Formula & Space group & System & experiment & Theory & Remark & Result \\
\hline
rhombohedral FeAgTl$_{2}$F$_{6}$ & R$\bar{3}$, rhombohedral & - & - & HSE06 & - & magnitude of the largest Fe magnetic moment within atomic spheres 4.11 μB \\
X2 phase Y$_{2}$SiO$_{5}$ & - & O self-interstitial & - & DD-RSH-CAM & - & (2+/0) thermodynamic transition level above the valence band edge 2.31 eV; (2+/0) thermodynamic transition level below the conduction band edge 5.93 eV; (0/2−) thermodynamic transition level above the valence band edge 4.49 eV; (0/2−) thermodynamic transition level below the conduction band edge 3.76 eV \\
rhombohedral V$_{2}$MgO$_{4}$ & R3m, rhombohedral & - & - & HSE06 & not the ground state; doubtful: it includes the strain energy of another functional's geometry & E$_{f}$ -2.81 eV atom⁻¹ \\
orthorhombic Na$_{2}$LuMoO$_{8}$P & Ibca, orthorhombic & Lu vacancy, in the growth that favours it most & - & r2SCAN with HSE06 band edges & further charges may be stable & formation energy at the VBM for charge state +2 2.28 eV; formation energy at the VBM for charge state +1 3.32 eV; formation energy at the VBM for charge state 0 5.54 eV; formation energy at the VBM for charge state -1 7.42 eV; formation energy at the VBM for charge state -2 8.30 eV; formation energy at the VBM for charge state -3 11.34 eV \\
tetragonal LaVO4 & I41/amd & - & LaVO4 (monoclinic monazite, P21/c): band gap = 3.4 eV (powder, 300 K, diffuse reflectance) & HSEsol & - & calculated band gap 4.65 eV \\
tetragonal Hf$_{2}$Si & I4/mcm, tetragonal & - & - & r2SCAN & - & orientationally averaged coefficient of linear thermal expansion α$_{L}$ at 300 K from fully quasiharmonic r²SCAN calculations 7.1 ppm/K; fraction of the positive contribution to thermal expansion canceled by modes with negative Grüneisen parameters at 300 K (r2SCAN) 0.00 %; r2SCAN mismatch in average coefficient of linear thermal expansion at 300 K against a target of 21 × 10⁻⁶/K 14.1 ppm/K \\
orthorhombic AgLaSrSeS$_{2}$ & Cmcm, orthorhombic & - & - & r2SCAN+rVV10 & elastically unstable & density 5.10 g cm⁻³ \\
monoclinic FeMnLiO$_{3}$ & Cm, monoclinic & - & - & r2SCAN+U & - & incompressibility 95 GPa \\
orthorhombic NiCu$_{2}$O$_{3}$(010) & Pmmn, orthorhombic & 14.0 Å film & - & r2SCAN & not the ground state & calculated band gap 0.00 eV \\
tetragonal HfCu$_{4}$Te$_{4}$ & I$\bar{4}$2m, tetragonal & - & - & HSE06 + spin-orbit coupling & - & Seebeck coefficient S (undoped, DOS scattering, 900 K) 56 uV/K \\
orthorhombic GaMg$_{2}$BiN$_{4}$ & Pmn2$_{1}$, orthorhombic & - & - & r2SCAN & - & density 5.90 g cm⁻³; energy above the convex hull of competing phases 229 meV atom⁻¹; cohesive energy 3.78 eV atom⁻¹ \\
trigonal Co$_{2}$SrF$_{6}$ & P$\bar{3}$1m, trigonal & - & - & r2SCAN+U and HSE06 & - & optical dielectric constant 2.15; ionic contribution to the dielectric constant 4.28; optical refractive index 1.47; n$_{max}$ − n$_{min}$ 0.034; reflectance in the transparent region below the gap 0.036; electronic polarizability volume 8.54 Å³ per formula unit \\
amorphous BC (atomic ratio B:C = 15:85, 3.274 g/cm3) & - & - & - & r2SCAN+rVV10 & a learned potential made the glass; the glass is under strong stress; this method failed its lab check; its conductivities tend to be low & harmonic (Allen-Feldman) thermal conductivity at 100 K 0.450 W/(m·K); harmonic (Allen-Feldman) thermal conductivity at 150 K 0.924 W/(m·K); harmonic (Allen-Feldman) thermal conductivity at 200 K 1.44 W/(m·K); harmonic (Allen-Feldman) thermal conductivity at 250 K 1.93 W/(m·K); harmonic (Allen-Feldman) thermal conductivity at 400 K 3.03 W/(m·K); harmonic (Allen-Feldman) thermal conductivity at 500 K 3.47 W/(m·K) \\
Fe5CoPdPt3 & Pmm2 & - & - & r2SCAN & - & density 12.71 g cm⁻³; mean NN distance 2.595 Å; unit-cell edge length a 2.744 Å; lattice parameter b 3.590 Å; c-axis length 13.65 Å; average distance between Pt and its 12 nearest neighbours 2.686 Å \\
PbSe & Cmcm & electrons & - & r2SCAN + spin-orbit coupling & The undoped crystal's own electrons and holes change the coefficient by 10 μV/K or more up to 10¹⁹ per cm³ at 900 K, and the second set's often at heavier doping and lower temperature too. Those values hang on the gap, and on giving electrons and holes the same relaxation time. r2SCAN usually makes a gap too narrow. HSE06 gives these bands a gap of 0.88 eV & (PF/τ)_max (300 K) 18 ×10¹⁰ W/(m K² s); (PF/τ)_max (600 K) 56 ×10¹⁰ W/(m K² s); (PF/τ)_max (900 K) 95 ×10¹⁰ W/(m K² s) \\
orthorhombic Ca$_{3}$AsN & - & conduction electrons & - & HSE06 + spin-orbit coupling & - & thermopower at 300 K for a doping level of 1e+18 cm⁻³ -436 uV/K; thermopower at 300 K for a doping level of 1e+19 cm⁻³ -248 uV/K; thermopower at 300 K for a doping level of 1e+20 cm⁻³ -97 uV/K; thermopower at 300 K for a doping level of 1e+21 cm⁻³ -23 uV/K \\
junction between In$_{0.3125}$Ga$_{0.6875}$As$_{0.125}$Sb$_{0.875}$ and Ga$_{0.75}$Al$_{0.25}$Sb grown on GaSb(001) & - & - & - & HSE06 + spin-orbit coupling & - & conduction-band offset (Ga0.75Al0.25Sb minus In0.3125Ga0.6875As0.125Sb0.875) 0.421 eV; valence-band offset (In0.3125Ga0.6875As0.125Sb0.875 minus Ga0.75Al0.25Sb) 0.125 eV; calculated band gap E$_{g}$ of In$_{0.3125}$Ga$_{0.6875}$As$_{0.125}$Sb$_{0.875}$ 0.333 eV; calculated band gap E$_{g}$ of Ga0.75Al0.25Sb 0.880 eV \\
CuFe$_{0.25}$Al$_{0.75}$S$_{2}$ & I$\bar{4}$2d, tetragonal & random solid solution & - & r2SCAN & - & cell volume per atom 18.4 Å³/atom \\
monoclinic Pb$_{2}$GeS$_{4}$ & P2$_{1}$/c, monoclinic & - & - & r2SCAN+rVV10 & - & stiffness coefficient c$_{46}$ 6.1 GPa \\
BiInSe3 & R3m & In on Bi's site, in the growth that favours it most & - & r2SCAN+rVV10 with HSE06 band edges & further charges may be stable & formation energy for E$_{F}$ in the middle of the band gap 0.03 eV \\
B2CSe & I-42d & - & - & PBEsol & doubtful & ε$_{∞}$ (isotropic average) 8.867; zero-frequency electronic refractive index (directional average) 2.978 \\
monoclinic Zn$_{2}$Si$_{2}$P$_{3}$Bi & C2, monoclinic & - & - & r2SCAN & - & calculated E$_{g}$ (direct) 0.971 eV \\
tetragonal BaCs$_{2}$I$_{4}$ & I$\bar{4}$2d, tetragonal & - & - & diffusion Monte Carlo on cohesion (with LDA's fixed nodes) & - & E$_{coh}$ (DMC) 3.25 eV atom⁻¹ \\
brownmillerite GaScSr$_{2}$O$_{5}$ & - & conduction electrons & - & r2SCAN + spin-orbit coupling & - & thermopower at 900 K for a doping level of 1e+18 cm⁻³ -543 uV/K; thermopower at 900 K for a doping level of 1e+19 cm⁻³ -347 uV/K; thermopower at 900 K for a doping level of 1e+20 cm⁻³ -164 uV/K \\